We ran PET-OMAD-S (machine-learned potential) on pyrite IrO$_{2}$ and found that its lowest optical phonon at the zone centre (negative if imaginary) is 191.8 cm⁻¹, its mean linear thermal expansion coefficient at 300 K is 4.720 10⁻⁶/K, its mean Grüneisen parameter at 300 K is 1.478, its heat capacity at constant pressure at 300 K is 52.14 J/(mol K) and its entropy at 298.15 K is 44.76 J/(mol K). In the lab, IrO2 (P42/mnm) shows a linear thermal expansion coefficient of 3.8 10⁻⁶/K (in the basal plane, 300 K) and a heat capacity of 57.32 J/(mol K) (298 K). In the lab, IrO2 (tetragonal, P42/mnm) shows a standard entropy of 51 J/(mol K) (298 K).
We ran DFT (r2SCAN) on ZrSe$_{2}$ (C2/m, monoclinic) and found that its lowest optical phonon at the zone centre (negative if imaginary) is 51.37 cm⁻¹, its mean linear thermal expansion coefficient at 300 K is 12.05 10⁻⁶/K, its mean Grüneisen parameter at 300 K is 0.946, its heat capacity at constant pressure at 300 K is 72.33 J/(mol K) and its entropy at 298.15 K is 114.60 J/(mol K).
We ran DFT (r2SCAN) on Ba$_{2}$AgO$_{2}$F (R-3m, rhombohedral) and found that its lowest optical phonon at the zone centre (negative if imaginary) is 46.32 cm⁻¹, its mean linear thermal expansion coefficient at 300 K is 14.82 10⁻⁶/K, its mean Grüneisen parameter at 300 K is 1.316, its heat capacity at constant pressure at 300 K is 137.58 J/(mol K) and its entropy at 298.15 K is 211.86 J/(mol K).
We ran PET-OMAD-S (machine-learned potential) on Ag$_{2}$O$_{3}$ (Fdd2, orthorhombic) and found that its lowest optical phonon at the zone centre (negative if imaginary) is 98.93 cm⁻¹, its mean linear thermal expansion coefficient at 300 K is 9.692 10⁻⁶/K, its mean Grüneisen parameter at 300 K is 0.833, its heat capacity at constant pressure at 300 K is 99.50 J/(mol K) and its entropy at 298.15 K is 108.65 J/(mol K).
We ran DFT (r2SCAN) on HfSiO$_{4}$ (P2$_{1}$/m, monoclinic) and found that its lowest optical phonon at the zone centre (negative if imaginary) is 78.95 cm⁻¹, its mean linear thermal expansion coefficient at 300 K is 7.489 10⁻⁶/K, its mean Grüneisen parameter at 300 K is 1.323, its heat capacity at constant pressure at 300 K is 100.08 J/(mol K) and its entropy at 298.15 K is 90.90 J/(mol K). In experiments on HfSiO4 (I41/amd), the linear thermal expansion coefficient is 3.6 10⁻⁶/K (298 to 1573 K, XRD).
When HfGeO$_{4}$ (Pmmm, orthorhombic) is calculated with PET-OMAD-S (machine-learned potential), the lowest optical phonon at the zone centre (negative if imaginary) is 56.15 cm⁻¹, the mean linear thermal expansion coefficient at 300 K is 4.061 10⁻⁶/K, the mean Grüneisen parameter at 300 K is 0.885, the heat capacity at constant pressure at 300 K is 114.24 J/(mol K) and the entropy at 298.15 K is 117.60 J/(mol K).
We ran DFT-PBEsol on YCu$_{2}$Si$_{2}$ (I4/mmm, tetragonal) and found that its lowest optical phonon at the zone centre (negative if imaginary) is 120.2 cm⁻¹, its mean linear thermal expansion coefficient at 300 K is 11.01 10⁻⁶/K, its mean Grüneisen parameter at 300 K is 1.715, its heat capacity at constant pressure at 300 K is 114.55 J/(mol K) and its entropy at 298.15 K is 139.35 J/(mol K).
We ran DFT (r2SCAN) on antiperovskite Sc$_{3}$AlN and found that its lowest optical phonon at the zone centre (negative if imaginary) is 226.4 cm⁻¹, its mean linear thermal expansion coefficient at 300 K is 7.599 10⁻⁶/K, its mean Grüneisen parameter at 300 K is 1.269, its heat capacity at constant pressure at 300 K is 108.60 J/(mol K) and its entropy at 298.15 K is 110.95 J/(mol K).
When MgTe (R3m, rhombohedral) is calculated with PET-OMAD-S (machine-learned potential), the lowest optical phonon at the zone centre (negative if imaginary) is 32.10 cm⁻¹, the mean linear thermal expansion coefficient at 300 K is 1.560 10⁻⁶/K, the mean Grüneisen parameter at 300 K is 0.148, the heat capacity at constant pressure at 300 K is 47.04 J/(mol K) and the entropy at 298.15 K is 77.60 J/(mol K). Experiment gives MgTe (phase not stated) a standard entropy of 74.5 J/(mol K) (298 K).
When Al4AsP3 (P3m1) is calculated with DFT-PBEsol, the lowest optical phonon at the zone centre (negative if imaginary) is 65.56 cm⁻¹, the mean linear thermal expansion coefficient at 300 K is 2.798 10⁻⁶/K, the thermal expansion coefficient across the c axis at 300 K is 2.943 10⁻⁶/K, the thermal expansion coefficient along the c axis at 300 K is 2.508 10⁻⁶/K, the mean Grüneisen parameter at 300 K is 0.419 and the heat capacity at constant pressure at 300 K is 168.56 J/(mol K).
When GaAl$_{2}$PAs$_{2}$ (Imm2, orthorhombic) is calculated with PET-OMAD-S (machine-learned potential), the lowest optical phonon at the zone centre (negative if imaginary) is 85.11 cm⁻¹, the mean linear thermal expansion coefficient at 300 K is 4.129 10⁻⁶/K, the mean Grüneisen parameter at 300 K is 0.528, the heat capacity at constant pressure at 300 K is 132.78 J/(mol K) and the entropy at 298.15 K is 168.12 J/(mol K).
When ordered Cd$_{0.5}$Hg$_{0.5}$S (I-42d, tetragonal) is calculated with DFT-PBEsol, the lowest optical phonon at the zone centre (negative if imaginary) is 30.71 cm⁻¹, the mean linear thermal expansion coefficient at 300 K is 2.484 10⁻⁶/K, the mean Grüneisen parameter at 300 K is 0.294, the heat capacity at constant pressure at 300 K is 46.64 J/(mol K) and the entropy at 298.15 K is 80.32 J/(mol K).